Simulation summary

Q: What does r2SCAN+rVV10 give for a tetragonal SmSF(001)/tetragonal InGaAs2(001) [zincblende (100)] stack?
A: The work of separation W_sep is 0.32 J/m2, the shortest distance across the interface is 2.94 Å and the interface dipole potential is 0.61 eV.

Q: What does r2SCAN + spin-orbit coupling give for Mn2GeC (P6_3/mmc, no. 194)?
A: The magnetocrystalline anisotropy K is -0.56 MJ/m³ and the magnetic anisotropy energy (MAE) is -0.079 meV per magnetic atom.

Q: What does r2SCAN+rVV10 shifted to the HSE06 gap give for C10H18FNO3 (P21)?
A: The nb(589 nm) is 1.54, the n (λ = 589 nm, E at 9° to c) is 1.57 and the principal refractive index at 589 nm (axis close to the bc-plane normal) is 1.61.

Q: What does DD-r2SCANH with spin-orbit coupling give for ScIn3S6 (R-3, no. 148)?
A: The difference between the lowest direct and fundamental band gaps (E_dir − Eg) in DD-r2SCANH is 0.08 eV.

When MnCoGe (P63/mmc) is measured, the ordered moment is 2.4 μB (hexagonal Ni2In-type, for Mn, NMR).
Task: estimate the TM result for hexagonal MnCoGe (P63/mmc).
Answer: average DOS within approximately ±0.2 eV of the Fermi level 0.784 states/eV per atom, spin polarisation near the Fermi level -18.26 % and maximum site-projected spin moment 3.198 Bohr magnetons

Task: estimate the r2SCAN+rVV10 result for non-crystalline 68.3SnO2–19.8Ga2O3–12ZnO (mol%) (remark: a learned potential made the glass; this method failed its lab check; its conductivities tend to be low).
Answer: AF thermal conductivity at 100 K 0.451 W/m·K, AF thermal conductivity at 150 K 0.608 W/m·K, AF thermal conductivity at 200 K 0.718 W/m·K, AF thermal conductivity at 250 K 0.795 W/m·K, AF thermal conductivity at 400 K 0.918 W/m·K and AF thermal conductivity at 500 K 0.955 W/m·K

Task: estimate the r²SCAN result for BaB2S4 (P2_1/c, no. 14) (absolute temperature 300 K).
Answer: median speed of heat-carrying phonons along the highest-κ direction 1.8 km s⁻¹ and median τph (heat carriers, highest-κ direction) 13 ps

Q: What does r²SCAN give for Hf2CoCu (Fm-3m, no. 225)?
A: The magnetic moment on the hafnium atom is -0.23 Bohr magnetons, the magnetic moment on the cobalt atom is 1.50 Bohr magnetons and the magnetic moment on the copper atom is -0.07 Bohr magnetons.

Q: What does r²SCAN give for SrRu2Al9 (P6/mmm, no. 191)?
A: The reflectance (λ = 450 nm) is 56 %, the reflectance (λ = 550 nm) is 52 %, the reflectance (λ = 633 nm) is 46 % and the reflectance (λ = 650 nm) is 44 %.

Q: What does r²SCAN give for Ti4GeSi7 (P-1)?
A: The elastic tensor component C44 is 106 GPa, the elastic tensor component C55 is 137 GPa, the elastic tensor component C66 is 125 GPa, the elastic tensor component C14 is -10.3 GPa, the elastic tensor component C15 is 0.1 GPa and the elastic tensor component C16 is 0.0 GPa.

Task: estimate the r2SCAN+rVV10 result for C4H5N3I2 (P-1).
Answer: average Bader volume of C 9.4 Å³, average Bader volume of H 6.6 Å³, average Bader volume of N 12.2 Å³ and average Bader volume of I 42.9 Å³

Q: What does r²SCAN give for KRe7O17(PO4)2 (Cm, no. 8)?
A: The volume per atom is 13.3 Å³/atom.

Q: What does r²SCAN give for Mg2[B2O4(OH)](OH) (P2_1/c, no. 14)?
A: The average Bader volume of Mg is 4.7 Å³, the average Bader volume of H is 1.6 Å³, the average Bader volume of B is 1.5 Å³ and the average Bader volume of O is 14.3 Å³.

Q: What does r²SCAN give for FeRuSi2 (Fm-3m, no. 225) (spin-orbit: if heavy)?
A: The phonon-limited resistivity at 300 K along the most conductive direction (r2SCAN, with any spin-orbit correction) is 6.01 uOhm cm, the resistivity along the most resistive direction divided by that along the least resistive (r²SCAN, any spin-orbit correction included) is 1.00, the Ziman resistivity ρe-ph at T = 77 K (r²SCAN plus SOC correction, if any) is 0.87 uOhm cm, the (1/ρ)(dρ/dT) of the phonon-limited resistivity at 300 K in r2SCAN with any SOC correction is 0.382 % per K, the electron Drude lifetime τD at T = 300 K from r2SCAN, with spin–orbit correction if any is 45.1 fs and the ħω_p (r2SCAN, incl. any SOC correction) is 4.25 eV.

Task: estimate the r2SCAN+U result for LaUMoO6 (P-31c, no. 163).
Answer: splitting between the top valence band and the next same-spin band 0.00 eV

Q: What does r2SCAN+rVV10 give for InTaCl6 (R-3m)?
A: The in-plane (ab) hole effective mass is 4.8 m_0 and the mh* (∥ c) is 0.42 m_0.